crystal  space group  system  method  remark  heat of formation [eV/atom]  expt.
CaW2O6  Imma, no. 74  nonmagnetic calculation  HSE06  -  -2.30  -
Sr7Mg  Fm-3m, no. 225  -  r2SCAN  -  0.04  -
LiFePO4  Pnma  -  RPBE  -  -1.81  formation enthalpy -1616 kJ/mol, or -2.393 eV/atom (triphylite, 298 K)
Mg8PdIn2  I4/mmm, no. 139  -  r2SCAN  -  -0.23  -
PtCu3Ag2  P-3m1, no. 164  -  r²SCAN+rVV10  -  0.04  -
AlInCr2O8  P-3m1, no. 164  -  r2SCAN  -  -1.96  -
molybdenum oxydibromide (MoOBr2)  C2/m, no. 12  -  r²SCAN+U+rVV10  -  -1.18  -
Ca2Pd15Ag2  R-3m, no. 166  -  r2SCAN  -  -0.23  -
MgHfCu2  P4/mmm, no. 123  -  r2SCAN  -  -0.09  -
Nb5H4  I4/m  -  r2SCAN  -  -0.24  -
LuNi  Pnma, no. 62  -  vdW-DF-cx  -  -0.50  formation enthalpy -94.59 kJ/mol (powder, high-temperature direct synthesis calorimetry)
Y4AgAu3Te2  Imm2, no. 44  -  r2SCAN  -  -0.98  -
PVO4  I41/amd, no. 141  -  rSCAN  doubtful: it includes the strain energy of another functional's geometry  -2.46  -
ZrPt8  I4/mmm, no. 139  -  vdW-DF-cx  doubtful: it includes the strain energy of another functional's geometry  -0.53  -
PbSe  Cmcm  -  PET-OMAD-S (machine-learned potential)  doubtful: it includes the strain energy of another functional's geometry  -0.49  PbSe (Fm-3m): formation enthalpy -25.1 kcal/mol (298 K, hot-zone calorimetry)
CsPuVI6  P312, no. 149  -  r²SCAN+U+rVV10  -  -1.24  -
calcium tungstate (CaWO4)  P2/c, no. 13  -  r2SCAN  -  -2.84  CaWO4 (I41/a): formation enthalpy -392.5 kcal/mol (298 K)
Zr2RhIr3Zn2  Pn-3m, no. 224  -  r2SCAN  -  -0.77  -
B2 VRu  Pm-3m, no. 221  -  PBEsol  -  -0.22  -
MgV4O10  P-1, no. 2  -  r²SCAN+U  -  -2.48  -
Na4Li8Sn3Sb  Pm-3m, no. 221  -  r2SCAN  -  -0.42  -
sodium molybdate (Na2MoO4)  Fd-3m, no. 227  -  PBEsol  -  -2.09  formation enthalpy -364 kcal/mol (298 K)
Pd2HgCu3  P4/mmm, no. 123  -  r²SCAN+SOC  -  -0.07  -
AgAl7  Pmmm, no. 47  -  HSE06  -  0.01  -
RhBiSb  P21/c, no. 14  -  r2SCAN  -  -0.34  -
Zn4SnGeO8  F-43m  -  PBEsol  -  -1.54  -
BaMg6Cu2Au2  Amm2  -  r2SCAN  -  -0.31  -
Hf3ZrCN2  I4mm  -  PBEsol  -  -1.39  -
monoclinic aluminum niobate  C2/m, no. 12  -  r²SCAN+D3(BJ)  doubtful: it includes the strain energy of another functional's geometry  -3.10  -
moncheite (platinum ditelluride)  -  -  vdW-DF-cx  -  -0.38  formation enthalpy -81 kJ/mol (powder, 298.15 K, calorimetry)
ZrNi2  Fd-3m  -  RPA@r²SCAN  -  -0.41  -
Ag3TeF8  C222, no. 21  -  r2SCAN  -  -1.53  -